DFT results

Ni2TlS2 in #139 by PBE → average DOS within approximately ±0.2 eV of the Fermi level 0.962 states/eV per atom
GaAl2P2As in #119 by BLYP+D3 → elastic stiffness constant C13 51.27 GPa, elastic stiffness constant C33 116.3 GPa, elastic stiffness constant C44 61.67 GPa, Poisson's ratio ν_H in the Hill approximation 0.231, calculated Vickers hardness (empirical relation) 7.171 GPa, v_L (polycrystal) 6.462 km s⁻¹
B2 LiAg by PBE (remark: without LO-TO splitting) → highest Γ-point phonon frequency 311 cm^-1
USnTe in P4/nmm by r2SCAN+rVV10 → ρ 9.46 g/cm^3, signed distance to the hull of all other phases (positive above) -11 meV per atom, crystal binding energy relative to isolated atoms 4.74 eV atom⁻¹, N(E_F) 0.94 per eV per atom; vs experimental value: density = 9.7 g/cm³ (tetragonal, calculated from X-ray cell)
NaScMo2O8 in #164 by r2SCAN, of the electrons alone, at long wavelengths → index of refraction 1.826, birefringence 0.093
NdZn3 in #62 by r2SCAN (remark: 4f moments left out) → magnetization M 0.00 μB/atom
K2PdH5 in #139 by r2SCAN → ρ 2.44 g/cm^3, signed distance to the hull of all other phases (positive above) 21 meV per atom, crystal binding energy relative to isolated atoms 2.49 eV atom⁻¹
ordered In0.5Al0.5P in #166 by r2SCAN → formation enthalpy -0.22 eV atom⁻¹
TaMo2SnSe3S5 in P3m1 by PBE (remark: doubtful: it includes the strain energy of another functional's geometry) → enthalpy of mixing ΔH_mix from the P-6m2 end members TaMo2SnS8 and TaMo2SnSe8 8.467 meV per atom
LaPd3S4 in #223 by r2SCAN → magnetization M 0.00 μB/atom
CaBr2 in #225 by PET-OMAD-S (machine-learned potential) → V/N 29.1 Å³/atom; vs experimental value: CaBr2 (Pnnm): volume = 32.74 Å³/atom (diffraction)
SbSeI in #156, gap: own, wavelength: 589, thickness: 500 by r2SCAN+D4 → birefringence at 589 nm 0.549
fluorite CaF2, at 4 GPa by PBE → Poisson's ratio ν_H in the Hill approximation 0.308, v_L (polycrystal) 6.861 km s⁻¹, transverse wave speed c_T in a polycrystalline solid 3.615 km s⁻¹, Debye temperature from elastic wave velocities 507.2 K; vs experimental value: CaF2 (Fm-3m) at ambient pressure: longitudinal speed of sound = 6800 m/s, transverse speed of sound = 3760 m/s; CaF2 (cubic, Fm-3m) at ambient pressure: Poisson's ratio = 0.29 (polycrystal, 293 K); CaF2 (fluorite, Fm-3m) at ambient pressure: Debye temperature = 470 K
CaYCuBr6 in #5 by r2SCAN+rVV10 → ρ 4.04 g/cm^3, signed distance to the hull of all other phases (positive above) 44 meV per atom, crystal binding energy relative to isolated atoms 3.92 eV atom⁻¹
LuTiSbO6 in #149 by r2SCAN → ρ 6.70 g/cm^3, signed distance to the hull of all other phases (positive above) 30 meV per atom, crystal binding energy relative to isolated atoms 5.99 eV atom⁻¹
MgNb2Ni3Sn3 in #119 by r2SCAN → magnetization M 0.00 μB/atom